Calculations on half-Heusler YNiBi [F-43m] (temperature: 300, bands: hse06, carriers: holes, doping: 19) with AMSET without the carriers' screening of phonons (r2SCAN's bands fitted to HSE06's, with spin-orbit coupling) yield an AMSET-calculated hole mobility μ_h at room temperature of 732 cm²/Vs, an AMSET hole mobility along the second-best axis at room temperature of 732 cm²/Vs, a polar optical phonon (POP) fraction of intrinsic hole scattering at room temperature of 92 %, an intrinsic hole–polar-phonon scattering rate at room temperature of 7.2 per ps, a hole drift mobility μ computed using AMSET at a carrier density of 10¹⁹ cm⁻³ and 300 K of 385 cm²/Vs and a σ (p = 10¹⁹ cm⁻³, 300 K, AMSET) of 624 S/cm. Experimentally, YNiBi (F-43m) has a hole mobility of 254.8 cm²/(V s) (polycrystal, 2.6e+19 carriers per cm³, 300 K, Hall mobility).